Simulation summary

- Li₄Zn₄As₃P [P4̄3m]: GGA-PBE (remark: doubtful) static relative permittivity 19.2
- CaLaCuSi2 [Cmcm]: r²SCAN atomic volume 22.5 Å³ per atom
- InGaSSe [P6₃mc], two-dimensional crystal, 1L nanosheet: rev-vdW-DF2 cleavage energy 0.26 J/m2
- Au [Fm-3m]: GGA-PBE K0 141 GPa [experimental value: bulk modulus = 166 GPa (approximate)]
- Tl2CoPdF6 [P4/mmm]: r2SCAN+U enthalpy of formation -1.94 eV per atom
- Cs₂LiInCl₆ [Fm3̄m]: r2SCAN+rVV10 atomic volume 26.8 Å³ per atom [experimental value: Cs2LiInCl6 (R-3m): volume = 28.02 Å³/atom (diffraction)]
- In2GaAsSb2 [I-4m2]: PET-OMat-S (machine-learned potential) atomic volume 32.0 Å³ per atom
- SrGa₂S₄ [Cccm]: G0W0 with the Bethe-Salpeter equation (from r2SCAN) energy of the lowest-lying direct excitonic state at the G₀W₀+BSE level 4.35 eV, calculated excitonic binding energy entering the optical bandgap 0.30 eV
- TiTeS [P3m1]: rev-vdW-DF2 mass density 4.90 g/cc, signed distance to the hull of all other phases (positive above) 40 meV atom⁻¹, N(EF) 0.46 per eV per atom
- RbN₂ [I4/mmm]: GGA-PBEsol atomic volume 20.9 Å³ per atom
- ordered AuIn₀.₅Al₁.₅ [Fmm2]: GGA-PBEsol mass density 8.941 g/cc, mean nearest-neighbor separation 2.696 angstrom, a-axis length 5.529 angstrom, b 9.169 angstrom, c 8.641 angstrom, mean bond length between the Au site and its 10 nearest neighbours 2.768 angstrom
- Na2GeSeCl2 [P21/m]: r2SCAN+rVV10 (remark: or more) electron effective mass in the heaviest direction 50 mₑ, highest hole effective mass in any crystal direction 50 mₑ
- c-BP: GW (G₀W₀@PBE) calculated band gap Eg 1.92 eV [experimental value: band gap = 2.0 eV (300 K)]
- RhSbS [P2₁3], temperature: 300: Boltzmann equation in PET-MAD, on a structure that the potential relaxed and DFT didn't Tr(κL)/3 at room temperature (BTE, ML interatomic potential) 16.87 W/(m K), phonon thermal conductivity in the direction of highest conductivity at room temperature from Boltzmann transport calculations with an ML potential 16.87 W/(m K), lowest principal lattice thermal conductivity (LTC) at room temperature from a phonon BTE calculation with a machine learning potential (MLP) 16.87 W/(m K), ratio of largest to smallest principal lattice thermal conductivity at room temperature from the phonon Boltzmann equation with a machine-learnt potential 1.00, average lattice thermal conductivity without isotope scattering at room temperature from the Boltzmann transport equation with a machine-learned interatomic potential 17.01 W/(m K), phonon ⟨Γ/ω⟩ at room temperature (MLIP, BTE) 0.4 %
- epsilon-HfH₂ [I4/mmm]: GGA-PBEsol atomic volume 8.4 Å³ per atom [experimental value: volume = 8.79 Å³/atom (diffraction)]
- HgB2O3F2 [Cmc21]: r2SCAN+rVV10 modulus of elasticity in shear 33 GPa, E 70 GPa
- KIO3 [R-3]: r²SCAN signed distance to the hull of all other phases (positive above) 36 meV atom⁻¹
- Mg7HgTa4O18 [P3]: HSE calculated band gap Eg 4.28 eV
- γ-Ga, (201) surface: r²SCAN work function 4.20 eV [experimental value: Ga (Cmce): work function = 4.2 eV]
- Lu4Fe3O12 [C2/m]: r²SCAN net magnetization 0.00 μ_B/atom
- anti-K2NiF4-type K₄OBr₂: r2SCAN+rVV10 net magnetization 0.00 μ_B/atom
- MnFeSiN₃ [Cc]: r²SCAN calculated minimum direct band gap 0.55 eV
- Tl₃Fe₃O₃(AsO₄)₂ [C2]: r²SCAN calculated minimum direct band gap 1.73 eV
- B1 YS: GGA-PBE K0 95 GPa [experimental value: bulk modulus = 93 GPa (powder, high-pressure energy-dispersive XRD)]
- KZnAs [P6₃/mmc]: HSE calculated minimum direct band gap 1.24 eV
- NaInO₂ [R3̄m]: GGA-PBEsol K0 99 GPa
- RuPtAgTa [F-43m]: GGA-PBEsol atomic volume 15.5 Å³ per atom
- CsPbSnI₅ [Fmmm], uniaxially strained by +1% along [010]: PBE0@PBE calculated minimum direct band gap 3.336 eV
- WSe4 [Cm]: r2SCAN+D4 atomic volume 24.3 Å³ per atom
- MoW2 [I4/mmm]: GGA-PBEsol K0 312 GPa
- ordered Mg₀.₄Zn₀.₆Se [I4̄m2]: r2SCAN, with polar phonons by Feynman's polaron large-polaron mass m_pol (electrons) 0.178 mₑ, m_pol* (large hole polaron) 1.164 mₑ
- β-NaN₃: LDA atomic volume 13.3 Å³ per atom